DFT results

orthorhombic CuNi3O4 [Cmmm] by r2SCAN+U -> C_V at 50 K 16.0 J/(mol K), C_V at 100 K 64.0 J/(mol K), C_V at 200 K 132.0 J/(mol K), C_V at 298 K 162.4 J/(mol K), C_V at 600 K 188.8 J/(mol K), C_V at 1000 K 196.0 J/(mol K)
orthorhombic GeS [Pnma] by r2SCAN+rVV10 -> C_V at 50 K 14.4 J/(mol K), C_V at 100 K 29.4 J/(mol K), C_V at 200 K 42.4 J/(mol K), C_V at 298 K 46.2 J/(mol K), C_V at 600 K 49.0 J/(mol K), C_V at 1000 K 49.6 J/(mol K) [lab value: heat capacity 47.4 J/(mol K) (298 K)]
orthorhombic Ba(BrO3)2 [Fdd2] by r2SCAN -> C_V at 50 K 67.5 J/(mol K), C_V at 100 K 109.8 J/(mol K), C_V at 200 K 150.3 J/(mol K), C_V at 298 K 175.5 J/(mol K), C_V at 600 K 207.0 J/(mol K), C_V at 1000 K 217.8 J/(mol K)
monoclinic SrAg2GeSe2S2 [C2] by r2SCAN -> C_V at 50 K 88.0 J/(mol K), C_V at 100 K 140.0 J/(mol K), C_V at 200 K 177.6 J/(mol K), C_V at 298 K 188.8 J/(mol K), C_V at 600 K 196.8 J/(mol K), C_V at 1000 K 198.4 J/(mol K)
Ba2P7Cl [P21/m] by r2SCAN+rVV10 -> C_V at 50 K 75 J/(mol K), C_V at 100 K 132 J/(mol K), C_V at 200 K 193 J/(mol K), C_V at 298 K 219 J/(mol K), C_V at 600 K 241 J/(mol K), C_V at 1000 K 246 J/(mol K)
rhombohedral La6SbO12 [R-3] by r2SCAN -> C_V at 50 K 84 J/(mol K), C_V at 100 K 203 J/(mol K), C_V at 200 K 346 J/(mol K), C_V at 298 K 405 J/(mol K), C_V at 600 K 454 J/(mol K), C_V at 1000 K 467 J/(mol K)
tetragonal Sr2Ca2BiSbO [I4mm] by r2SCAN+rVV10 -> C_V at 50 K 65.8 J/(mol K), C_V at 100 K 120.4 J/(mol K), C_V at 200 K 155.4 J/(mol K), C_V at 298 K 165.2 J/(mol K), C_V at 600 K 172.2 J/(mol K), C_V at 1000 K 173.6 J/(mol K)
monoclinic NdAl3(BO3)4 [C2/c] by r2SCAN -> C_V at 50 K 22 J/(mol K), C_V at 100 K 82 J/(mol K), C_V at 200 K 208 J/(mol K), C_V at 298 K 292 J/(mol K), C_V at 600 K 414 J/(mol K), C_V at 1000 K 462 J/(mol K)
monoclinic InVF4 [C2/c] by r2SCAN+U -> C_V at 50 K 37.8 J/(mol K), C_V at 100 K 73.8 J/(mol K), C_V at 200 K 112.2 J/(mol K), C_V at 298 K 129.0 J/(mol K), C_V at 600 K 144.0 J/(mol K), C_V at 1000 K 147.6 J/(mol K)
inverse spinel CuGa2O4 [Imma] by r2SCAN -> C_V at 50 K 14.0 J/(mol K), C_V at 100 K 47.6 J/(mol K), C_V at 200 K 102.2 J/(mol K), C_V at 298 K 132.3 J/(mol K), C_V at 600 K 161.7 J/(mol K), C_V at 1000 K 169.4 J/(mol K) [lab value: CuGa2O4 (Fd-3m): heat capacity 135.03 J/(mol K) (298 K)]
DyCoIn5 [P4/mmm] by r2SCAN -> C_V at 50 K 79.1 J/(mol K), C_V at 100 K 136.5 J/(mol K), C_V at 200 K 163.8 J/(mol K), C_V at 298 K 169.4 J/(mol K), C_V at 600 K 173.6 J/(mol K), C_V at 1000 K 174.3 J/(mol K)
rhombohedral BaMn(SO4)2 [R-3] by r2SCAN+U -> C_V at 50 K 48 J/(mol K), C_V at 100 K 104 J/(mol K), C_V at 200 K 163 J/(mol K), C_V at 298 K 200 J/(mol K), C_V at 600 K 258 J/(mol K), C_V at 1000 K 282 J/(mol K)
monoclinic Ca2InRhO6 [P21/c] by r2SCAN -> C_V at 50 K 27 J/(mol K), C_V at 100 K 83 J/(mol K), C_V at 200 K 162 J/(mol K), C_V at 298 K 200 J/(mol K), C_V at 600 K 235 J/(mol K), C_V at 1000 K 244 J/(mol K)
orthorhombic Cu3PSe2S2 [Pmn21] by r2SCAN -> C_V at 50 K 57.6 J/(mol K), C_V at 100 K 115.2 J/(mol K), C_V at 200 K 165.6 J/(mol K), C_V at 298 K 182.4 J/(mol K), C_V at 600 K 195.2 J/(mol K), C_V at 1000 K 197.6 J/(mol K)
monoclinic Cs2U2O7 [C2/m] by r2SCAN -> C_V at 50 K 79 J/(mol K), C_V at 100 K 138 J/(mol K), C_V at 200 K 200 J/(mol K), C_V at 298 K 229 J/(mol K), C_V at 600 K 260 J/(mol K), C_V at 1000 K 268 J/(mol K) [lab value: heat capacity 231.2 J/(mol K) (298.15 K, low-temperature calorimetry)]
orthorhombic KNa2YSi6O15 [Imma] by r2SCAN -> C_V at 50 K 68 J/(mol K), C_V at 100 K 172 J/(mol K), C_V at 200 K 320 J/(mol K), C_V at 298 K 412 J/(mol K), C_V at 600 K 540 J/(mol K), C_V at 1000 K 590 J/(mol K)
Zn(N3)2 [P21/c] by r2SCAN+rVV10 -> C_V at 50 K 32.9 J/(mol K), C_V at 100 K 63.7 J/(mol K), C_V at 200 K 96.6 J/(mol K), C_V at 298 K 115.5 J/(mol K), C_V at 600 K 142.8 J/(mol K), C_V at 1000 K 158.2 J/(mol K)
orthorhombic NpI3 [Cmcm] by r2SCAN+rVV10 -> C_V at 50 K 63.6 J/(mol K), C_V at 100 K 88.0 J/(mol K), C_V at 200 K 96.4 J/(mol K), C_V at 298 K 98.4 J/(mol K), C_V at 600 K 99.6 J/(mol K), C_V at 1000 K 99.6 J/(mol K)
rhombohedral FeRhF6 [R-3] by r2SCAN+U -> C_V at 50 K 23.2 J/(mol K), C_V at 100 K 70.4 J/(mol K), C_V at 200 K 132.8 J/(mol K), C_V at 298 K 161.6 J/(mol K), C_V at 600 K 188.8 J/(mol K), C_V at 1000 K 195.2 J/(mol K)
orthorhombic ordered Ba0.5Sr1.5Sn [Pmc21] by r2SCAN -> C_V at 50 K 46.2 J/(mol K), C_V at 100 K 65.4 J/(mol K), C_V at 200 K 72.3 J/(mol K), C_V at 298 K 73.5 J/(mol K), C_V at 600 K 74.4 J/(mol K), C_V at 1000 K 74.7 J/(mol K)
InGaF6 [R-3] by r2SCAN -> C_V at 50 K 31.2 J/(mol K), C_V at 100 K 79.2 J/(mol K), C_V at 200 K 139.2 J/(mol K), C_V at 298 K 165.6 J/(mol K), C_V at 600 K 189.6 J/(mol K), C_V at 1000 K 196.0 J/(mol K)
tetragonal Li2O [P42/mnm] by r2SCAN -> C_V at 50 K 2.7 J/(mol K), C_V at 100 K 13.2 J/(mol K), C_V at 200 K 37.5 J/(mol K), C_V at 298 K 52.2 J/(mol K), C_V at 600 K 67.8 J/(mol K), C_V at 1000 K 72.3 J/(mol K) [lab value: Li2O (Fm-3m): heat capacity 54.09 J/(mol K) (298.15 K, evaluated compilation)]
orthorhombic Ca3NbN3 [Cmcm] by r2SCAN -> C_V at 50 K 21.0 J/(mol K), C_V at 100 K 69.3 J/(mol K), C_V at 200 K 121.8 J/(mol K), C_V at 298 K 144.2 J/(mol K), C_V at 600 K 165.2 J/(mol K), C_V at 1000 K 170.8 J/(mol K)
orthorhombic CuAlSnS4 [Imma] by r2SCAN -> C_V at 50 K 31.5 J/(mol K), C_V at 100 K 81.9 J/(mol K), C_V at 200 K 137.2 J/(mol K), C_V at 298 K 155.4 J/(mol K), C_V at 600 K 169.4 J/(mol K), C_V at 1000 K 172.9 J/(mol K)
trigonal NiPdV2O8 [P-3m1] by r2SCAN+U -> C_V at 50 K 24 J/(mol K), C_V at 100 K 85 J/(mol K), C_V at 200 K 174 J/(mol K), C_V at 298 K 218 J/(mol K), C_V at 600 K 271 J/(mol K), C_V at 1000 K 288 J/(mol K)
hexagonal Sr3Co(CN)3 [P63/m] by r2SCAN -> C_V at 50 K 51 J/(mol K), C_V at 100 K 103 J/(mol K), C_V at 200 K 156 J/(mol K), C_V at 298 K 184 J/(mol K), C_V at 600 K 219 J/(mol K), C_V at 1000 K 235 J/(mol K)
rhombohedral LiScS2 [R-3m] by r2SCAN -> C_V at 50 K 12.4 J/(mol K), C_V at 100 K 46.0 J/(mol K), C_V at 200 K 79.6 J/(mol K), C_V at 298 K 90.0 J/(mol K), C_V at 600 K 97.2 J/(mol K), C_V at 1000 K 98.8 J/(mol K)
orthorhombic YCoSi2 [Cmcm] by r2SCAN -> C_V at 50 K 16.8 J/(mol K), C_V at 100 K 46.8 J/(mol K), C_V at 200 K 78.0 J/(mol K), C_V at 298 K 88.8 J/(mol K), C_V at 600 K 96.8 J/(mol K), C_V at 1000 K 98.8 J/(mol K)
SrCaS2 [P4/nmm] by r2SCAN+rVV10 -> C_V at 50 K 22.0 J/(mol K), C_V at 100 K 58.8 J/(mol K), C_V at 200 K 86.0 J/(mol K), C_V at 298 K 93.2 J/(mol K), C_V at 600 K 98.0 J/(mol K), C_V at 1000 K 99.2 J/(mol K)
monoclinic MnPO4 [C2/c] by r2SCAN+U -> C_V at 50 K 9.6 J/(mol K), C_V at 100 K 34.2 J/(mol K), C_V at 200 K 72.6 J/(mol K), C_V at 298 K 96.0 J/(mol K), C_V at 600 K 129.0 J/(mol K), C_V at 1000 K 141.6 J/(mol K)
trigonal LiMgAlH6 [P321] by r2SCAN -> C_V at 50 K 7.2 J/(mol K), C_V at 100 K 30.6 J/(mol K), C_V at 200 K 67.5 J/(mol K), C_V at 298 K 96.3 J/(mol K), C_V at 600 K 159.3 J/(mol K), C_V at 1000 K 194.4 J/(mol K)
tetragonal CaZnNiF6 [P42nm] by r2SCAN+U -> C_V at 50 K 34.2 J/(mol K), C_V at 100 K 93.6 J/(mol K), C_V at 200 K 165.6 J/(mol K), C_V at 298 K 193.5 J/(mol K), C_V at 600 K 216.0 J/(mol K), C_V at 1000 K 221.4 J/(mol K)